1. half-Heusler MgNiBi (F-43m): r²SCAN+rVV10 shear modulus of elasticity 42 GPa, E-modulus 107 GPa
2. orthorhombic SrZn2 (Imma), zinc vacancy migration, path: the easiest that leads in all three directions: r²SCAN on a learned potential's paths energy barrier for 3D migration 0.80 eV
3. cubic Ba2HfZrS6 (Fm-3m): HSE06 + spin-orbit coupling electrical conductivity per relaxation time σ/τ of the undoped material at 600 K 6.9e-05 ×10¹⁸ per Ω m s, electrical conductivity per relaxation time σ/τ of the undoped material at 900 K 0.0081 ×10¹⁸ per Ω m s
4. trigonal BaCa2MgSi2O8 (P-3): r²SCAN strongest infrared line wavenumber 882 cm⁻¹, infrared intensity I_IR of the strongest IR-active phonon 2742 km/mol, IR intensity summed over all modes 9262 km/mol, highest infrared-active longitudinal optical mode frequency 1078 cm⁻¹
5. triclinic Cr5(PO4)4 (P-1): Boltzmann equation in the hybrid HSE06 (remark: without scattering by spins) κ_ph anisotropy ratio (max/min, 300 K, HSE06-BTE) 1.41, κ_L along the lowest-κ direction at 300 K (HSE06, BTE) 3.33 W/mK, κ_l,avg (HSE06, T = 300 K) 4.09 W/mK
6. tetragonal MgAu5Zn4 (P4/mmm): r²SCAN d_NN(Au–Zn) 2.72 angstrom, d_NN(Mg–Au) 2.83 angstrom
7. tetragonal Zr2Ga (I4/mcm): MS2 net magnetization 0.00 μB/atom
8. (010)-oriented orthorhombic Al2SnS4 surface (Cccm), outermost layer a half-occupied layer of Sn, subsurface S, from the bulk band edges: HSE06 E_vac − E_VBM 5.75 eV
9. orthorhombic La5Bi2Sb2 (Cmce): r²SCAN+rVV10 Bader volume averaged over La sites 26.2 Å³, Bader volume averaged over Bi sites 47.1 Å³, Bader volume averaged over Sb sites 39.5 Å³
10. tetragonal Zr2TiMg3 (P4/mmm): HSE06 ΔH_f 0.17 eV atom⁻¹
11. orthorhombic C5H3At2N (Fmm2): optB88-vdW volume per atom 16.6 Å³/atom
12. monoclinic Y3GeO5(OH)3 (P21/m): r²SCAN electron effective mass m* 0.52 m₀
13. tetragonal Ir12Co2Ni (I4/m), -0.8% (001) biaxial strain: PBEsol unit-cell edge length a 5.917 angstrom, c 11.39 angstrom, mass per unit volume 20.68 g/cm^3, average nearest-neighbour interatomic distance 2.634 angstrom, min. Ir–1NN distance 2.632 angstrom, maximum distance from Ir to its first-shell neighbors 2.689 angstrom
14. monoclinic RhIrB (P21/m): r²SCAN maximum ρλ over the transport axes 11.3 ×10⁻¹⁶ Ω m²
15. HBO2 (P1): r²SCAN ΔH_f -1.96 eV atom⁻¹; vs observed: HBO2 (phase not stated): formation enthalpy -804.6 kJ/mol (298 K)
16. monoclinic Ba4CaCu2V4F28 (C2): r²SCAN+U EFG tensor eigenvalue V_zz for Ca 2.02 ×10²¹ V/m², EFG asymmetry parameter η at the Ca site 0.60, Ca quadrupolar coupling constant C_Q (absolute value) 2.00 MHz, highest Ca NQR frequency 0.412 MHz, EFG tensor eigenvalue V_zz for Cu -16.2 ×10²¹ V/m², EFG asymmetry parameter η at the Cu site 0.32
17. orthorhombic La2Pd2Si (Immm): PBEsol polycrystalline shear wave velocity 1.908 km/s, Θ_D (elastic) 230.1 K
18. alpha-BaV2(P2O7)2: r²SCAN+U bulk modulus K 60 GPa
19. orthorhombic Ti2AgAu (Pmma): r²SCAN λ at the reflectance dip 460 nm, reflectivity at the bottom of the spectral dip 45 %
20. monoclinic CaBiFeO5 (P21/c): r²SCAN+U shear modulus of elasticity 35.9 GPa, E-modulus 94.7 GPa, Poisson's ratio ν 0.32, mass per unit volume 5.21 g/cm^3, hydrostatic bulk modulus 84.6 GPa, universal anisotropy index A^U 0.81
21. orthorhombic SrPbSiO4 (P212121): r²SCAN shifted to the HSE06 gap + spin-orbit coupling energy at which direct absorption first reaches 1 per micrometre 4.58 eV, computed onset energy in excess of the band gap E_g 0.02 eV, energy at which direct absorption first reaches 10 per micrometre 4.68 eV, optical absorption coefficient for vertical transitions at a wavelength of 589 nm 0.00 per μm, ideal solar cell efficiency η (thickness L = 0.5 μm, direct absorption) 0.0 %
22. monoclinic Y2(CN2)3 (C2/m): HSE06 ΔH_f -0.82 eV atom⁻¹
23. RbPaO3 (Pm-3m): r²SCAN shifted to the HSE06 gap + spin-orbit coupling energy at which direct absorption first reaches 10 per micrometre 5.55 eV, optical absorption coefficient for vertical transitions at a wavelength of 589 nm 0.00 per μm, ideal solar cell efficiency η (thickness L = 0.5 μm, direct absorption) 0.0 %
24. orthorhombic Cu2SiS3 (Cmc21): GW (G₀W₀@r²SCAN) computed width of the largest electronic gap close to E_F 1.881 eV, computed E_LUMO − E_HOMO 1.881 eV; vs observed: Cu2SiS3 (Cc): band gap 2.56 eV (powder)